Computed values

Q: What does r²SCAN+rVV10 give for the (100) face of PaC (protactinium monocarbide) in Pmmm, No. 47?
A: The E_surf is 1.32 J/m².

Q: What does hybrid DFT (HSE06) give for CsMgAuSe2 in Cmme?
A: The calculated band gap E_g is 3.10 eV.

Q: What does DFT-PBE give for PtCdIn in R3̄m, No. 166?
A: The E_form is -0.36 eV/atom.

Task: estimate the DFT (r2SCAN) result for Cs2LiH3 in P4/mmm.
Answer: volume 23.1 A^3/atom

Q: What does r²SCAN, of the electrons alone, at long wavelengths give for Ca₂IrH₅ in I4mm, No. 107?
A: The refractive index is 2.389 and the birefringence Δn is 0.374.

Q: What does hybrid DFT (HSE06) give for Ca₅O(O₂)₄ in R3̄m, No. 166?
A: The calculated lowest direct bandgap is 4.60 eV, the ρ_calc is 2.95 g cm⁻³ and the formation energy with respect to competing phases is 108 meV/atom.

Q: What does PET-OMAD-S (machine-learned potential) give for Be2C in Fm-3m (at 5 GPa)?
A: The volume is 6.5 A^3/atom.
When Be2C (Fm-3m) at ambient pressure is measured, the volume is 6.77 Å³/atom (diffraction).

Q: What does r²SCAN+rVV10 give for BaCu in R-3m?
A: The sliding barrier ΔE_slide is 0.82 meV/Å^2 and the interlayer sliding barrier (at the harder gap if there are two) is 0.82 meV/Å^2.

Task: estimate the DFT (r2SCAN) result for K₂AlH₅ in P4/mmm, No. 123.
Answer: E_form -0.32 eV/atom

Task: estimate the DFT-PBE result for rock salt lanthanum arsenide in Fm3̄m, No. 225 (remark: doubtful).
Answer: electronic DOS in a window of about ±0.2 eV centered on the Fermi energy 0.086 states/eV per atom

Q: What does DFT-PBE give for AlGaAsP in Pmm2 (+2.4% biaxial strain in the (010) plane, other dimensions held)?
A: The calculated smallest direct gap is 1.079 eV.

Task: estimate the hybrid DFT (HSE06) result for Ba₂LaBiO₆ in Fm3̄m, No. 225.
Answer: E_form -2.37 eV/atom